Computed values

Compound & Symmetry & System & Functional & Remark & Result & experiment \\
\hline
Sr2CaMoO6 & I4/m, no. 87 & - & HSE06 & - & computed Eg^dir 3.76 eV & Sr2CaMoO6 (P21/c): band gap 2.7 eV (powder, diffuse reflectance) \\
FrInO2 & I-42d, no. 122 & - & r2SCAN & - & r2SCAN-calculated gap in the absence of spin-orbit effects 2.23 eV & - \\
LaCuAu2 & C2/c, no. 15 & - & r2SCAN & - & interband part of Im ε(ω) at a photon energy of 0.5 eV 67; interband part of Im ε(ω) at a photon energy of 0.75 eV 38; interband part of Im ε(ω) at a photon energy of 1 eV 25; interband part of Im ε(ω) at a photon energy of 1.25 eV 21; interband part of Im ε(ω) at a photon energy of 1.5 eV 19; interband part of Im ε(ω) at a photon energy of 2 eV 16 & - \\
Sc6C2ON2 & C2/m, no. 12 & - & r2SCAN & - & number of electrons in occupied 3d states per Sc atom 1.6; EF-referenced center of mass of the occupied Sc 3d partial DOS -2.64 eV; number of electrons in occupied 2p states per C atom 3.5; EF-referenced center of mass of the occupied C 2p partial DOS -1.90 eV; number of electrons in occupied 2p states per O atom 5.0; EF-referenced center of mass of the occupied O 2p partial DOS -5.60 eV & - \\
Er4PdGa12 & Im-3m & - & r2SCAN & - & N_5d(EF) of Er in states/(eV·Er atom) 0.20; N_4d(EF) of Pd in states/(eV·Pd atom) 0.072; N_4s(EF) of Ga in states/(eV·Ga atom) 0.048; N_4p(EF) of Ga in states/(eV·Ga atom) 0.11 & - \\
MgRu2Sn2 & P4/mbm, no. 127 & - & r2SCAN & - & real dielectric function ε1(633 nm) 2.3; imaginary dielectric function ε2(633 nm) 14 & - \\
Ag4AsSe5 & I4, no. 79 & - & r2SCAN & - & mean Ag Bader volume 18.2 Å^3; mean As Bader volume 17.4 Å^3; mean Se Bader volume 23.8 Å^3 & - \\
MnAuCuAl & F-43m, no. 216 & (110) facet, 8.6 Å thick & r2SCAN & doubtful: it includes the strain energy of another functional's geometry & surface energy 1.2 J m-2 & - \\
In5Bi3 & I4/mcm, no. 140 & - & r2SCAN+rVV10 & - & ρλ product along the least favorable axis 20.0 ×10⁻¹⁶ Ω m² & - \\
hexagonal close-packed Lu(10-10)/cubic SrTiO3(100) junction & - & - & r2SCAN+rVV10 & - & d_min (film–substrate) 2.22 Å; interface dipole -0.225 eV & - \\
hexagonal Ga2S3 & - & selenium replacing sulfur (site 1 of 3), sublattice concentration 1/18 & PBEsol & - & computed widest DOS gap near the Fermi level EF 1.713 eV; computed energy gap between occupied and unoccupied states 1.713 eV & undoped Ga2S3 (Cc): band gap 3.2 eV \\
ordered Mg0.5Zn0.5O & Pna2_1, no. 33 & (010) facet, MgZnO2 termination above MgZnO2, pattern: 2 of 2 that end so, from the bulk band edges & r2SCAN & - & E_vac − E_CBM 3.4 eV & - \\